Computed values

crystal	space group	system	theory	volume [Å³ per atom]	expt.
Cs2PaF7	C2/c	-	r2SCAN meta-GGA	18	volume 18.07 Å³/atom (100 K, diffraction)
Al1 Pt1	P6<sub>3</sub>/mmc	-	DFT (PBEsol)	16	-
Ga3InS6	R3	-	SCAN+rVV10	19	-
Hf2 P1	Pnnm	-	r2SCAN meta-GGA	18	-
Cd4 Cl4 Cu1 H3 O4	P3m1	-	r²SCAN+rVV10	15	-
O1 P6 Sr12	R-3	-	r²SCAN+rVV10	32	-
Cd5 S4 Se2 Sn1	P-3m1	-	PET-OMAD-S (machine-learned potential)	21	-
Au4 Ca1 Sc3	R-3m	-	r2SCAN meta-GGA	20	-
monoclinic LuOF	-	-	DFT (PBEsol)	13	-
δ-TaN	-	-	r2SCAN meta-GGA	11	TaN (P6/mmm): volume 11.28 Å³/atom (diffraction)
Al1 La1 Mn3 N4	P4<sub>2</sub>/m	-	r2SCAN meta-GGA	12	-
Al3 N2 Sb1	I-4m2	-	HSE06 hybrid DFT	15	-
Ba1 F1	R-3m	-	r2SCAN meta-GGA	30	-
As5 Bi3 Te6	Pm	-	MACE-MPA-0+D3(BJ) (machine-learned potential)	28	-
ZnIn4P4S	R3m	-	SevenNet-0 (machine-learned potential)	25	-
C<sub>12</sub>H<sub>12</sub>BiBr<sub>3</sub>N<sub>2</sub>	P-1	-	r²SCAN+rVV10	13	-
B1 Co1 Fe1	Pmma	-	r2SCAN meta-GGA	9	-
F1 O4 Tm3	C2/m	-	r2SCAN meta-GGA	13	-
InGeGaTe3	I4mm	-1% biaxial strain in the (100) plane	HSE06 hybrid DFT	28	-
Fe1 K1 N3 Np1	P-1	-	r2SCAN meta-GGA	17	-
double perovskite WMnCa2O6	-	-	PET-OMat-S (machine-learned potential)	13	-
Rh1 Sn1 Sr1	P4/nmm	uniaxial strain ∥ [110]: +3%	MACE-MPA-0 (machine-learned potential)	28	-
Al1 As4 Ga1 In2	P2/m	-	r2SCAN meta-GGA	21	-
Cu1 Hg2 In1 S4	Cm	-	PET-OMat-S+D3(BJ) (machine-learned potential)	23	-